Computed values

zinc-blende ZnS [F-43m], +1% uniaxial strain along [110] by PBEsol on HSE06 bands+SOC → electron mobility at 300 K (mean over directions) 459.3 cm²/(V s), electron mobility at 300 K (along the stress) 468.8 cm²/(V s), electron mobility at 300 K (across the stress, on average) 454.6 cm²/(V s), hole mobility at 300 K (mean over directions) 49.56 cm²/(V s), hole mobility at 300 K (along the stress) 36.84 cm²/(V s), hole mobility at 300 K (across the stress, on average) 55.92 cm²/(V s); vs expt.: unstrained ZnS (sphalerite, F-43m): electron mobility 180 cm²/(V s) (298 K); unstrained ZnS (β, zincblende, F-43m): hole mobility 10 cm²/(V s)
MgZnSSe [P3m1], (0001) plane strained biaxially by -1% by PBEsol on HSE06 bands+SOC → electron mobility at 300 K (mean over directions) 322.9 cm²/(V s), electron mobility at 300 K (in the strained plane, on average) 326.6 cm²/(V s), electron mobility at 300 K (normal to the strained plane) 315.6 cm²/(V s), hole mobility at 300 K (mean over directions) 24.79 cm²/(V s), hole mobility at 300 K (in the strained plane, on average) 34.57 cm²/(V s), hole mobility at 300 K (normal to the strained plane) 5.232 cm²/(V s)
ordered Sc0.5In0.5N [P-4m2] by PBEsol on HSE06 bands+SOC → electron mobility at 300 K (mean over directions) 594.2 cm²/(V s), electron mobility at 300 K (in the basal plane) 644.0 cm²/(V s), electron mobility at 300 K (along c) 494.8 cm²/(V s), electron mobility at 300 K (in the strained plane, on average) 644.0 cm²/(V s), electron mobility at 300 K (normal to the strained plane) 494.8 cm²/(V s), hole mobility at 300 K (mean over directions) 43.77 cm²/(V s)
B1 magnesium oxide, under 3 GPa pressure by PBEsol on HSE06 bands+SOC → electron mobility at 300 K (mean over directions) 308.7 cm²/(V s); vs expt.: MgO (Fm-3m) at ambient pressure: electron mobility 10 cm²/(V s)
BeZnS2 [P3m1], (0001) plane strained biaxially by -1.5% by PBEsol on HSE06 bands+SOC → electron mobility at 300 K (mean over directions) 86.24 cm²/(V s), electron mobility at 300 K (in the strained plane, on average) 88.63 cm²/(V s), electron mobility at 300 K (normal to the strained plane) 81.46 cm²/(V s), hole mobility at 300 K (mean over directions) 58.50 cm²/(V s), hole mobility at 300 K (in the strained plane, on average) 68.59 cm²/(V s), hole mobility at 300 K (normal to the strained plane) 38.33 cm²/(V s)
ScGaN2 [P3m1], +1% biaxial strain in the (0001) plane by PBEsol on HSE06 bands+SOC → electron mobility at 300 K (mean over directions) 622.7 cm²/(V s), electron mobility at 300 K (in the strained plane, on average) 778.4 cm²/(V s), electron mobility at 300 K (normal to the strained plane) 311.4 cm²/(V s)
zinc-blende ZnSe [F-43m], at 0.5 GPa by PBEsol on HSE06 bands+SOC → electron mobility at 300 K (mean over directions) 808.6 cm²/(V s), hole mobility at 300 K (mean over directions) 79.88 cm²/(V s); vs expt.: ZnSe (F-43m) at ambient pressure: electron mobility 600 cm²/(V s) (295 K), hole mobility 28 cm²/(V s) (298 K)
Na3As-type lithium phosphide, (11-20) plane strained biaxially by +1.5% by PBEsol on HSE06 bands+SOC → electron mobility at 300 K (mean over directions) 223.5 cm²/(V s), electron mobility at 300 K (in the strained plane, on average) 230.9 cm²/(V s), electron mobility at 300 K (normal to the strained plane) 208.6 cm²/(V s), hole mobility at 300 K (mean over directions) 55.06 cm²/(V s), hole mobility at 300 K (in the strained plane, on average) 30.95 cm²/(V s), hole mobility at 300 K (normal to the strained plane) 103.3 cm²/(V s)
B2AsSb [P-4m2] by PBEsol on HSE06 bands+SOC (remark: doubtful) → electron mobility at 300 K (mean over directions) 543.6 cm²/(V s), electron mobility at 300 K (in the basal plane) 576.1 cm²/(V s), electron mobility at 300 K (in the strained plane, on average) 527.4 cm²/(V s), electron mobility at 300 K (normal to the strained plane) 576.1 cm²/(V s), hole mobility at 300 K (mean over directions) 2778 cm²/(V s), hole mobility at 300 K (in the basal plane) 2756 cm²/(V s)
ZnGeN2 [R-3m], +1% biaxial strain in the (0001) plane by PBEsol on HSE06 bands+SOC (remark: doubtful) → electron mobility at 300 K (mean over directions) 193.3 cm²/(V s), electron mobility at 300 K (in the strained plane, on average) 209.5 cm²/(V s), electron mobility at 300 K (normal to the strained plane) 161.0 cm²/(V s), hole mobility at 300 K (mean over directions) 61.89 cm²/(V s), hole mobility at 300 K (in the strained plane, on average) 50.30 cm²/(V s), hole mobility at 300 K (normal to the strained plane) 85.08 cm²/(V s); vs expt.: ZnGeN2 (phase not stated): electron mobility 17 cm²/(V s) (298 K, Hall mobility, highest among MOCVD films on sapphire, unintentional n-type 2e18-2e19 cm-3)
cubic indium phosphide [F-43m], under 2 GPa pressure by PBEsol on HSE06 bands+SOC → electron mobility at 300 K (mean over directions) 3396 cm²/(V s), hole mobility at 300 K (mean over directions) 184.7 cm²/(V s); vs expt.: InP (cubic, F-43m) at ambient pressure: hole mobility 150 cm²/(V s) (300 K); InP (sphalerite, F-43m) at ambient pressure: electron mobility 4600 cm²/(V s) (298 K)
ScInGaN3 [P3m1] by PBEsol on HSE06 bands+SOC → electron mobility at 300 K (mean over directions) 272.9 cm²/(V s), electron mobility at 300 K (in the basal plane) 261.8 cm²/(V s), electron mobility at 300 K (along c) 295.1 cm²/(V s), electron mobility at 300 K (in the strained plane, on average) 261.8 cm²/(V s), electron mobility at 300 K (normal to the strained plane) 295.1 cm²/(V s), hole mobility at 300 K (mean over directions) 81.75 cm²/(V s)
InBN2 [P-4m2], (110) plane strained biaxially by -1% by PBEsol on HSE06 bands+SOC → electron mobility at 300 K (mean over directions) 660.2 cm²/(V s), electron mobility at 300 K (in the strained plane, on average) 660.4 cm²/(V s), electron mobility at 300 K (normal to the strained plane) 659.8 cm²/(V s), hole mobility at 300 K (mean over directions) 129.4 cm²/(V s), hole mobility at 300 K (in the strained plane, on average) 149.2 cm²/(V s), hole mobility at 300 K (normal to the strained plane) 89.80 cm²/(V s)
antifluorite lithium selenide by PBEsol on HSE06 bands+SOC → electron mobility at 300 K (mean over directions) 122.5 cm²/(V s), hole mobility at 300 K (mean over directions) 29.93 cm²/(V s)
ordered Sc0.5Al0.5N [R3m], ε_[1-100] = +1%, uniaxial by PBEsol on HSE06 bands+SOC → electron mobility at 300 K (mean over directions) 41.27 cm²/(V s), electron mobility at 300 K (along the stress) 28.36 cm²/(V s), electron mobility at 300 K (across the stress, on average) 47.72 cm²/(V s)
c-boron phosphide, ε_[111] = -2%, uniaxial by PBEsol on HSE06 bands+SOC → electron mobility at 300 K (mean over directions) 875.3 cm²/(V s), electron mobility at 300 K (along the stress) 658.8 cm²/(V s), electron mobility at 300 K (across the stress, on average) 983.6 cm²/(V s), hole mobility at 300 K (mean over directions) 3370 cm²/(V s), hole mobility at 300 K (along the stress) 6901 cm²/(V s), hole mobility at 300 K (across the stress, on average) 1604 cm²/(V s); vs expt.: unstrained BP (F-43m): electron mobility 120 cm²/(V s) (300 K, drift mobility, purest material); unstrained BP (sphalerite, F-43m): hole mobility 70 cm²/(V s) (300 K, low-temperature form)